Crystal; Space group; Case; Theory; Remark; Result; lab value
YRh2Al3; P6/mmm; -; DFT (r2SCAN); -; volume 17.1 Å³/atom; -
BiSbTe₃; #10; ultrathin sheet, 1-layer-thick film; r²SCAN+D4; doubtful: it includes the strain energy of another functional's geometry; energy of formation -0.15 eV/atom; -
Si with 5% Ge, doped with 10^20.41 cm⁻³ B, grown at 900 °C; -; -; r²SCAN; -; "log10 of the holes per cm³ 20.41; acceptor level 0.0264 eV"; -
KPo; #194; -; DFT (PBE); -; "density 4.42 g/cm³; cohesive energy 2.35 eV/atom; states at Fermi level 0.72 per eV per atom"; -
SiOI2; P21; -; DFT (PBE); -; net moment 0.00 μB/atom; -
Ag₅GaO₂; #164; -; DFT (PBEsol); -; "logarithmic mean energy of the phonons that couple 13.4 meV; product of λ and the phonons' mean square energy 68 meV²"; -
orthorhombic RuB₂; -; -; PET-OMAD-S (machine-learned potential); -; volume 8.8 Å³/atom; volume 8.97 Å³/atom (diffraction)
zinc-blende HgSe (110) surface; -; film 17.4 angstroms in thickness; hybrid DFT (HSE06); -; surface ionization energy 5.73 eV; HgSe (F-43m): surface ionisation energy 5.8 eV (photoelectric threshold)
LaAlGeI2; R3m; -; r²SCAN+D4; -; exfoliation energy 13.0 meV/Å²; -
Os2TiAl; Fm-3m; -; isotropic Eliashberg theory in PBEsol; -; superconducting temperature by isotropic Eliashberg theory 0.0 K; -
CuInGeSiAs₄; #82; -; DFT (r2SCAN); -; energy of formation -0.16 eV/atom; -
Cr₃Ir₄O₁₄; #58; -; r²SCAN+U; -; "density 8.83 g/cm³; energy above competing phases 3 meV/atom; states at Fermi level 0.29 per eV per atom"; -